DFT results

Formula & Symmetry & Case & Method & Remark & Computed energy gap [eV] & experiment \\
\hline
SrCa3Ag6In2 & R3m & - & PBEsol & - & 0.00 & - \\
C₅H₆MnN₈ & #43 & - & HSE06 & - & 2.19 & - \\
antiperovskite Li₃SeF & - & - & DD-RSH-CAM & - & 5.93 & - \\
Cd4SSe3 & Pm & +1.6% biaxial strain in the (001) plane, other dimensions held & GW (G0W0 from HSE06) & - & 1.63 & - \\
PbSb2O6-type CaSb₂O₆ & #162 & - & GW (G0W0 from r2SCAN) & - & 5.59 & band gap = 3.6 eV (layered structure) \\
CsAlF₄ & #189 & - & GW (G0W0 from r2SCAN) & - & 11.87 & - \\
Mg6NPAs2 & Fm-3m & - & WC & - & 0.77 & - \\
Tl₃CaMn₂Cl₉ & #164 & - & r2SCAN+U+rVV10 & - & 4.01 & - \\
NaCuC₂ & #123 & ε_[100] = -1%, uniaxial & GW (G0W0 from r2SCAN) & - & 2.00 & - \\
Rb₅AsSe₄Cl₂ & #38 & - & r2SCAN+rVV10 & - & 1.63 & - \\
Sc2BiS4 & C2/m & - & PBEsol & - & 0.00 & - \\
YCl₃ & #12 & - & RPBE & - & 5.13 & - \\
HfTi₂Pt₄Bi₄ & #121 & at the lattice parameters of HfTi₂Pt₄Sb₄ & PBE0-1/3+SOC & - & 2.01 & - \\
SrPdAuSi₂ & #22 & - & HSE06 & - & 0.00 & - \\
CuAl2Cr3S8 & R3m & - & r2SCAN & - & 1.31 & - \\
Mg₄LaY & #216 & -4.5% equibiaxial strain in (110) & PBEsol & - & 0.00 & - \\
KAm(NH2)4 & C2/c & - & HSE06 & - & 2.74 & - \\
Ti₂Co₃NiGe₄ & #21 & - & r2SCAN+rVV10 & - & 0.00 & - \\
beta-Li₃TaO₄ & - & ε_[100] = -2%, uniaxial & HSE06 & - & 6.24 & unstrained Li3TaO4 (C2/c): smallest direct gap = 4.85 eV (diffuse reflectance) \\
AgZnInSe₃ & #122 & - & DD-r2SCANH with spin-orbit coupling & - & 1.35 & - \\
SrRhO3 & Pnma & - & HSE06 & - & 0.37 & - \\
KPbDyBr₆ & #163 & - & HSE06 & 4f levels left out & 5.00 & - \\
Ti₁₂ZnGa₃ & #123 & - & r2SCAN & - & 0.00 & - \\
pyrite-type GeO₂ & - & - & DD-RSH-CAM with spin-orbit coupling & - & 3.87 & GeO2 (rutile, P42/mnm): band gap = 4.6 eV (single crystal, spectroscopic ellipsometry) \\